Simulation summary

InCuSc [#194] by MACE-MPA-0 (machine-learned potential) => E_form -0.3 eV atom⁻¹
AlLi₂Cs₃As₂Te [#67], (001)-oriented surface by r2SCAN+rVV10 => E_vac − E_VBM (semilocal DFT) 1.69 eV, surface electron affinity E_ea calculated with a semilocal XC functional -0.09 eV
monoclinic gallium(III) selenide by BEEF-vdW => a-axis length 6.853 Å, cell parameter along the b axis 12.052 Å, c lattice constant 6.818 Å, unit cell parameter beta 108.58 degrees; vs expt.: a = 6.66 Å (diffraction structure determination, on the paper's own axes)
RhMnLaSi₂ [#119] by r²SCAN => total magnetic moment per atom 0.0 μB/atom
Chevrel-phase Mo₆YbS₈, (101̄1)-oriented surface, terminated by a half layer of Yb, with S beneath by r²SCAN => Δz of surface Yb (positive away from the slab center) -1.63 Å
Rh₅FeSc₆ [#71] by r²SCAN => log-log slope of magnetic moment versus volume 4.65, hydrostatic bulk modulus 140 GPa
Mo₁₅Cs₂S₁₉ [#167] by r²SCAN => worst-axis resistivity scaling figure of merit ρ_0 × λ 133 ×10⁻¹⁶ Ω m²
AlCuPdSc [#216] by r²SCAN => bare conduction-electron plasma energy E_p 5.24 eV, ħω of the lowest plasmon 14.48 eV, quasi-static Q_LSPR (−ε_1/ε_2) at 633 nm 1.1, absorptance averaged over the solar spectrum in the opaque limit 39 %, visible light transmission (VLT) through a 10 nm film 52 %, average interband ε₂ between 800 and 2500 nm 33
AlFe₄Si₃ [#123], -1.6% biaxial strain in the (100) plane by r²SCAN => DOS within ~0.2 eV of E_F 0.330 states/eV per atom, strain energy 9.610 meV/atom, average in-plane stress (tensile positive) -9.479 GPa
InRbS₂ [#15] by r2SCAN+rVV10 => shear modulus μ 11.5 GPa, Young's modulus 30.5 GPa, Poisson coefficient 0.33, D_calc 3.73 g cm⁻³, hydrostatic bulk modulus 29.5 GPa, universal anisotropy factor A_U 0.92
ZnCdTe₂ [#12] by r²SCAN => incompressibility 35 GPa
Pnma tin monosulfide (100) with a F4̄3m gallium phosphide (110) overlayer by r2SCAN+rVV10 with HSE06 band edges => E_c(GaP) - E_c(SnS) 1.10 eV
Au₃Pd₃Sc [#148] by r²SCAN => bare conduction-electron plasma energy E_p 3.71 eV, quasi-static Q_LSPR (−ε_1/ε_2) at 633 nm 0.07, absorptance averaged over the solar spectrum in the opaque limit 40 %, visible light transmission (VLT) through a 10 nm film 22 %, hyperbolic spectral bandwidth Δ(ħω) 0.00 eV, average interband ε₂ between 800 and 2500 nm 37
VTaSi₂ [#10] by GGA-PBEsol (remark: without LO-TO splitting) => highest phonon wavenumber at q = 0 (without LO–TO splitting) 414 cm-1
BiRbP₄O₁₂ [#15] by r²SCAN => E_form -2.3 eV atom⁻¹
uvarovite (Cr₂Ca₃Si₃O₁₂) by r2SCANh => second-order elastic constant C33 320 GPa, second-order elastic constant C44 88.9 GPa, second-order elastic constant C66 88.9 GPa; vs expt.: C44 = 84 GPa (uvarovite, garnet, single crystal, 298 K)